DFT results

| Crystal | Symmetry | System | lab value | Theory | Remark | Result |
|---|---|---|---|---|---|---|
| C₁₀H₁₈MnN₄O₁₀ | C2/m | - | - | r2SCAN+U+rVV10 shifted to the HSE06 gap | - | computed optical absorption onset relative to E_g 2.20 eV; photon energy hν at the 10 per micron onset of direct absorption 5.21 eV; direct optical absorption coefficient α at λ = 589 nm 0.00 per μm; ideal PCE at 0.5 μm absorber thickness (direct transitions only) 1.6 % |
| MgGeO3 | P21/m | - | MgGeO3 (Pbca): optical gap = 5.68 eV (polycrystal, 295 K, diffuse reflectance) | DD-RSH-CAM | - | computed E_g^dir 7.808 eV |
| Li₄Mn₃SnO₈ | C2/m | - | - | r2SCAN+U shifted to the HSE06 gap | - | index of refraction at 589 nm for light polarized 16° from the c-axis 1.97; index of refraction for b-polarized light (589 nm) 2.13; refractive index for 589 nm light polarised at an angle of 51° to the a-axis 2.15 |
| AuAgCl₆ | R3̄ | -0.5% biaxial strain in the (0001) plane | - | DD-PBE0 | doubtful: the step to a band edge, which was taken from another method's bands, may not hold here | computed E_g^dir 1.348 eV |
| W3NiB3 | Cmcm | - | - | r2SCAN | - | density of states at the Fermi level 0.28 per eV per atom |
| Ga₆Al₂Se₅S₃ | P3m1 | - | - | HSE06+D3 | - | computed E_g^dir 2.415 eV |
| MgAs₂ | I4₁22 | - | - | r2SCAN | - | ratio of bulk to shear moduli (K/G) 2.08; longitudinal acoustic velocity 4.18 km s⁻¹; shear-wave speed c_s 2.26 km s⁻¹; mean sound velocity v_m 2.53 km s⁻¹; Θ_D 260 K; minimum lattice thermal conductivity 0.58 W/(m·K) |
| Cu3ScO6 | Cmmm | - | - | r2SCAN | - | volume 10.1 Å³/atom |
| wurtzite CdSe | P63mc | - | a = 4.3, c = 7.01 Å (wurtzite, 300 K), density = 5760 kg/m³ | r2SCAN | - | lattice parameter a 4.343 angstrom; c 7.084 angstrom; density 5.492 g/cm3; mean nearest-neighbor separation 2.657 angstrom; distance from cadmium to the closest atom in its first coordination shell 2.657 angstrom; maximum first-shell bond length around cadmium 2.663 angstrom |
| α-copper gallium oxide | - | - | density = 6.034 g/cm³ (X-ray), bulk modulus = 202 GPa (delafossite, powder) | r2SCAN | - | modulus of rigidity (G) 65.9 GPa; elastic modulus (E) 176 GPa; Poisson's ratio σ 0.33; density 6.30 g/cm3; incompressibility K 166 GPa; universal anisotropy index A^U 2.4 |
| NiIrCuGa | F-43m | (100) surface, ending in half a plane of CuGa over NiIr | - | r2SCAN | - | surface formation energy 2.36 J/m² |
| Sr₆In₂O | Fm3̄m | -0.5% uniaxial strain along [111] | - | MACE-MPA-0 (machine-learned potential) | - | energy relative to the unstrained structure 0.133 meV/atom; axial stress under uniaxial loading (tensile positive) -0.252 GPa |
| BaAuAl | P4/nmm | - | - | r2SCAN | - | unscreened Drude plasma energy 4.29 eV; minimum Drude plasma frequency over polarization directions 1.44 eV; lowest-energy plasmon 8.07 eV; solar-weighted absorptance of an optically thick sample 40 %; visible light transmittance of a 10 nm film 25 %; width of the hyperbolic region 0.26 eV |
| Cs₂Rb₂RuO₄ | C2/m | - | - | r2SCAN | - | average electron effective mass 9.60 mₑ |
| PaPu₂Zn₆ | R3̄m | - | - | r2SCAN | - | Fermi-level density of states g(E_F) in the presence of SOC 0.49 per eV per atom |
| FeCo3B2 | Fmm2 | - | - | SOGGA | doubtful: it includes the strain energy of another functional's geometry | formation enthalpy -0.35 eV/atom |
| WN(0001)/CdF₂(111) interface | - | - | - | r2SCAN+rVV10 | - | shortest interfacial contact distance 2.00 angstrom; interface dipole potential step ΔV 0.344 eV |
| Sb₂TeSe₂ | R3m | F-on-Te substitution (F_Te) | - | HSE06 | - | charge-state transition level (+/0) referenced to the VBM 0.64 eV; donor ionization energy (+/0) 0.00 eV |
| ScRh₂Ga | Fm3̄m | - | - | r2SCAN | metallic, and in good metals electrons carry most of the heat | ratio of bulk to shear moduli (K/G) 2.02; longitudinal acoustic velocity 5.79 km s⁻¹; shear-wave speed c_s 3.16 km s⁻¹; mean sound velocity v_m 3.53 km s⁻¹; Θ_D 428 K; minimum lattice thermal conductivity 1.1 W/(m·K) |
| TbMg | Pm3̄m | - | - | r2SCAN | - | reflectance at 450 nm 59 %; reflectance at 550 nm 56 %; reflectance at 633 nm 55 %; reflectance at 650 nm 55 % |
| SnGe₄Se₅ | Immm | -2% uniaxial strain along [001] | - | SOGGA11 | - | energy relative to the unstrained structure 2.811 meV/atom; axial stress under uniaxial loading (tensile positive) -1.774 GPa |
| indium antimonate (InSbO₄) | P2₁/c | H at an interstitial site (Hᵢ) | - | DD-RSH-CAM | - | charge-state transition level (+/0) referenced to the VBM 4.00 eV; donor ionization energy (+/0) 0.02 eV |
| CaCo₂SiSb | I4mm | +1.2% biaxial strain in the (001) plane | - | r2SCAN | - | average DOS within approximately ±0.2 eV of the Fermi level 0.617 states/eV per atom; energy relative to the unstrained structure 2.557 meV/atom; average of the two in-plane principal stresses (tension taken as positive) 1.869 GPa |
| CuSe₂(010)/rhombohedral Al₂O₃(011̄2) interface | - | - | - | r2SCAN+rVV10 | this method failed a lab check: work of separation | work of separation 0.43 J/m² |
| O₀.₅₇₁₄Al₀.₂₈₅₇Mg₀.₁₄₂₉ glass | - | - | - | r2SCAN+rVV10 | a learned potential made the glass | electronic contribution to the dielectric constant 2.76; static relative permittivity 8.75 |
| Y₇Sn₃C₂ | I4/mmm | - | - | r2SCAN | - | wavelength of the reflectance dip 390 nm; reflectivity at the dip 39 % |
| film of amorphous SiO₂ on GaN | - | - | - | dielectric-dependent PBE0 | a learned potential made the glass | computed E_g (insulator) 9.830 eV |
| MnRhTe | F-43m | - | - | LDA | - | total magnetic moment per atom 1.33 μB per atom |
| ThNi₂P₂ | Pnma | - | - | r2SCAN | - | reflectance at 450 nm 45 %; reflectance at 550 nm 43 %; reflectance at 633 nm 43 %; reflectance at 650 nm 44 % |
| CsCeSnS₄ | P2₁/m | - | - | HSE06 | - | computed minimum vertical gap between the valence and conduction bands 3.29 eV |
| TaNiIrAl | I4̄m2 | - | - | r2SCAN | metallic, and in good metals electrons carry most of the heat | ratio of bulk to shear moduli (K/G) 2.70; longitudinal acoustic velocity 5.12 km s⁻¹; shear-wave speed c_s 2.55 km s⁻¹; mean sound velocity v_m 2.86 km s⁻¹; Θ_D 351 K; minimum lattice thermal conductivity 0.97 W/(m·K) |
| CoPtIrO₆ | P3̄1c | - | - | r2SCAN+U | - | ratio of bulk to shear moduli (K/G) 2.30; longitudinal acoustic velocity 4.99 km s⁻¹; shear-wave speed c_s 2.62 km s⁻¹; mean sound velocity v_m 2.93 km s⁻¹; Θ_D 393 K; minimum lattice thermal conductivity 1.2 W/(m·K) |